Sc2Ge (Pnma) by DFT (r2SCAN) → permittivity at 633 nm (ε1) 4.4, permittivity at 633 nm (ε2) 19
arsenic trisulfide (As2S3) (C2/m) by r2SCAN+rVV10 → electrons per atom (filled shells, As 4s) 1.9, band centre from the valence band top (filled shells, As 4s) -10.24 eV, electrons per atom (filled shells, As 4p) 2.6, electrons per atom (filled shells, S 3p) 4.4, band centre from the valence band top (filled shells, S 3p) -3.13 eV
4H-copper (P6_3/mmc) by LAK → calculated band gap 0.00 eV [experiment: Cu (Fm-3m): band gap 0 eV (a metal, no gap)]
Mg3Cu8In (R3m) by DFT (r2SCAN) → calculated band gap 0.00 eV
ordered NbW0.8Mo0.2 (P4/mmm) by DFT (r2SCAN) → resistivity times mean free path along worst axis 8.90 ×10⁻¹⁶ Ω m²
TlCuThSe3 (Cmcm) by r2SCAN+rVV10 → highest phonon frequency 223 cm-1, highest longitudinal phonon frequency at gamma 223 cm-1
La(SeO3)Cl (Pnma) by DFT (r2SCAN) → field gradient Vzz (Cl) 3.51 ×10²¹ V/m², field gradient's asymmetry (Cl) 0.40, quadrupole coupling size (Cl) 6.93 MHz, highest NQR line (Cl) 3.55 MHz
PdAu2Zn (P4/mmm) by DFT (r2SCAN) → field gradient Vzz (Pd) -5.16 ×10²¹ V/m², field gradient's asymmetry (Pd) 0.00, quadrupole coupling size (Pd) 82.3 MHz, highest NQR line (Pd) 24.7 MHz, field gradient Vzz (Zn) 1.06 ×10²¹ V/m², field gradient's asymmetry (Zn) 0.00
Fe7Pt (Im-3m) by DFT (PBEsol) → density of states within about 0.4 eV of the Fermi level 0.793 states/eV per atom, spin polarisation near the Fermi level -9.45 %, largest spin moment on one atom 2.666 μB
NiV3O8 (P1) by r2SCAN+U → highest phonon frequency 1042 cm-1, highest longitudinal phonon frequency at gamma 1042 cm-1, mean phonon frequency 400 cm-1, Debye temperature of the mean phonon frequency 768 K, widest phonon gap 67 cm-1, zero point energy 74.4 meV/atom
SrFe5P3 (Cmcm), double counting: fixed, bands: r2scan, kelvin: 600 by r2SCAN+DMFT at 600 K with a fixed double counting → magnetic ions' share of the states at the poorer edge of the gap by DMFT, taken as 0 if there is no gap or a wide band sets it 0.00 %
C20H18I2N2O6Pd (P-1) by r2SCAN with spin–orbit coupling → valence spin splitting 0.00 meV, valence spin splitting coefficient α 0.00 eV Å, conduction spin splitting 0.00 meV, conduction spin splitting coefficient α 0.00 eV Å
Bi3TaO7 (P-1), interstitial O, in the growth that favours it most by r2SCAN with HSE06 band edges (remark: further charges may be stable) → formation energy with Fermi level at valence band top (charge 0) 2.53 eV, formation energy with Fermi level at valence band top (charge -1) 3.57 eV, formation energy with Fermi level at valence band top (charge -2) 4.60 eV
V6MnSi (Pm-3) by DFT (r2SCAN) → formation energy -0.29 eV/atom
MgFeP2O7 (P-1), at 600 K by r2SCAN+U → median free path (heat carriers) 12 nm, median speed (heat carriers) 3.3 km/s, median lifetime (heat carriers) 3.1 ps
substitutional Nb on the Ti site at the TiSi(111)/Si(001) interface, sheet concentration of 1.12×10¹⁴ atoms/cm² by hybrid DFT (HSE06) (remark: an idealized interface; the same calculation in r2SCAN failed its lab check) → segregation energy (from the interior of TiSi) -0.08 eV, shift of the electron barrier (doped less clean) -0.03 eV